In experiments on ZrO2 (P21/c), the band gap is 5.83 eV (monoclinic, direct). At the DD-r²SCANH with spin-orbit coupling level, monoclinic ZrO2 (P21/c) shows a theoretical energy gap of 5.96 eV.
At the DD-r²SCANH with spin-orbit coupling level, Ga4GeS4 (I-4) shows a theoretical energy gap of 3.13 eV.
Experimentally, PbI2 (P-3m1) has a band gap of 2.55 eV (a direct gap, at about 4 K, from the exciton series). At the DD-RSH-CAM with spin-orbit coupling level, 6R-PbI2 (R-3m) shows a theoretical energy gap of 2.63 eV.
According to PBE, IrNiPt2Si4 (Pm) ((100) in-plane biaxial strain of +0.75%) has a theoretical energy gap of 0.00 eV.